crystal  space group  system  theory  result  experimental value
CuK2F4  Cmce  -  DFT (r2SCAN)  rms vibrational amplitude of F in the a direction at 298 K 0.131 angstrom; b-axis RMS displacement of F at 298 K 0.145 angstrom; u_rms of F along c at 298 K 0.145 angstrom  -
NpPaCr2O8  C2  -  r2SCAN+U  μ_0M_s 0.66 T  -
PbSnAl2Ti12  P3m1  -  r2SCAN+rVV10  density of states within about 0.4 eV of the Fermi energy 0.988 states/eV per atom  -
Ca4SrSi2  P2_1/m  -  DFT (r2SCAN)  ρ_calc 2.30 g cm⁻³; E_compound − E_competing phases 29 meV per atom; cohesive energy (E_coh) 3.22 eV per atom; DOS at E_F 0.13 per eV per atom  -
W7Ta  P4/mmm  -  DFT (r2SCAN)  pressure coefficient of the highest-frequency mode 1.5 cm-1/GPa; Grueneisen coefficient of the highest-lying vibrational mode 2.10; lowest mode Grüneisen constant from 50 cm-1 upwards 0.9; bulk modulus of elasticity 307 GPa  -
Mo2C  Pnnm  -  DFT (r2SCAN)  bulk modulus B_0 307 GPa  Mo2C (Pbcn): bulk modulus = 307 GPa (by high-pressure x-ray diffraction)
Mn2SiF8  C2/m  -  r2SCAN+U  elastic stiffness C11 204 GPa; elastic stiffness C12 39.0 GPa; elastic stiffness C13 78.4 GPa; elastic stiffness C22 163 GPa; elastic stiffness C23 45.5 GPa; elastic stiffness C33 162 GPa  -
SnIn2Rh2  P-3m1  -  vdW-DF  density of states within about 0.2 eV of the Fermi energy 0.615 states/eV per atom  -
Pu2BiK3Te6  C2/m  -  hybrid DFT (HSE06)  theoretical E_g 2.09 eV  -
SrPdPt2O6  Cmmm  -  r2SCAN+rVV10  volume per atom 12.2 Å3/atom  -
MnMgTeO6  P-31c  T/K = 300  r2SCAN+U  lattice contribution to the thermal conductivity 14 W/(m K); lattice thermal conductivity κ_pure of isotopically pure material 14 W/(m K); lattice thermal conductivity κ_L for 100 nm grains 8.1 W/(m K); lattice contribution to the thermal diffusivity 5.0 mm²/s; constant-volume volumetric heat capacity ρc_v 2.70 MJ/(m³ K); heat-capacity-weighted mean anharmonic linewidth relative to frequency (%) 0.97  -
Ta2IrPd6  C2/m  -  DFT (r2SCAN)  lightness in the CIE L*a*b* color space 79; color coordinate a* 1; CIELAB b* 0.00; CIELAB chroma C* 1  -